Simulation summary

W₂Mo [C2/m], (110) slab, film thickness 9.0 Å / r2SCAN+rVV10 / work function φ: 4.07 eV
TiNbO₄ [I4̄m2], (100) slab, film thickness 5.9 Å / HSEsol (remark: doubtful: this k-mesh is coarse for a metal) / work function φ: 3.74 eV
AcCuSi₃ [I4mm], (100) slab / r²SCAN / work function φ: 3.76 eV
Mn₂PAs [Pmc2₁], (010) slab, film thickness 11.8 Å / AM05 / work function φ: 3.37 eV
Ga₂PbGeI₂, 2D slab / GGA-PBEsol (remark: doubtful) / work function φ: 4.80 eV
SrRu₂Ge₂ [I4/mmm], (001) slab / GGA-PBE / work function φ: 2.01 eV
SnSeTe, 2D slab, parallel bilayer, Te-on-Sn stacking / r2SCAN+D3(BJ) (remark: doubtful) / work function φ: 5.53 eV
NaHf₄P₅ [I4/m], (310) slab / r²SCAN / work function φ: 3.61 eV
ScZr2Po4Te2 [C2/m], (001) surface / r2SCAN+rVV10 / work function φ: 5.22 eV
SnSTe, 2D slab, two monolayers stacked with a 180° twist, tellurium above sulfur / r2SCAN+rVV10 (remark: doubtful) / work function φ: 5.71 eV
LiPt [Pm-3m], (110) surface / r2SCAN+rVV10 / work function φ: 4.16 eV
TiTaAl₄ [Amm2], (010) slab, film thickness 9.7 Å / GGA-PBEsol / work function φ: 4.37 eV
KPd₃Si [Pm3̄m], (100) slab / r2SCAN+rVV10 / work function φ: 2.94 eV
ThCu2Si2 [I4/mmm], (116) surface / r2SCAN+rVV10 / work function φ: 3.97 eV
Mn₂SiGe [P2₁], (001) slab, film thickness 9.2 Å / GGA-PBE / work function φ: 4.25 eV
NiAgCu₂ [P2₁/m], (010) slab, film thickness 5.3 Å / GGA-PBE / work function φ: 4.02 eV
Ac3Au2Si2 [Immm], (001) surface / r²SCAN / work function φ: 2.28 eV
MnFePdSi, (110) surface slab, ca. 8 Å thick, outermost iron exchanged for copper / r²SCAN / work function φ: 4.64 eV
Li₂PtAl [F4̄3m], (110) slab / GGA-PBE / work function φ: 3.87 eV
AuSbTe₂ [R3m], (112̄0) slab, film thickness 8.3 Å / GGA-PBE / work function φ: 5.00 eV
WN₂ [P6̄m2], (112̄0) slab, film thickness 4.3 Å / r²SCAN / work function φ: 3.72 eV
C49 TiSi₂ [Cmcm], (001) slab, film thickness 7.2 Å / GGA-PBE / work function φ: 4.43 eV [measured: TiSi2 (Fddd): work function = 4.53 eV (photoemission in ultrahigh vacuum)]
Pb₃Sn, (0001) surface slab, ca. 11 Å thick, outermost lead exchanged for indium / DFT-LDA (remark: doubtful) / work function φ: 4.45 eV
La2NSe [R-3m], (10-17) surface / r²SCAN / work function φ: 2.30 eV
BaAuGa [P213], (100) surface / r²SCAN / work function φ: 2.75 eV
HfSnSe₂Te₂ [Pm], 2D slab, 1-layer-thick film / DFT-LDA (remark: doubtful) / work function φ: 5.64 eV
SrSi [Cmcm], (100) slab, film thickness 4.7 Å / PBE+D4 / work function φ: 2.73 eV
Mo₃WSi₈ [Immm], (010) slab, film thickness 3.9 Å / r²SCAN / work function φ: 4.53 eV
TiMo [Cmmm], (010) slab, film thickness 7.0 Å / r2SCAN+SOC / work function φ: 4.76 eV
hcp Ru [P63/mmc], (0001) surface / r²SCAN / work function φ: 5.01 eV [measured: work function = 5.52 eV (single crystal, (0001) face, photoemission)]
Zr₂CN [P4/mmm], (110) slab, film thickness 9.3 Å / GGA-PBE / work function φ: 2.98 eV
CeOs₂RhB₂ [Cmmm], (010) slab, alternative termination / r²SCAN / work function φ: 2.77 eV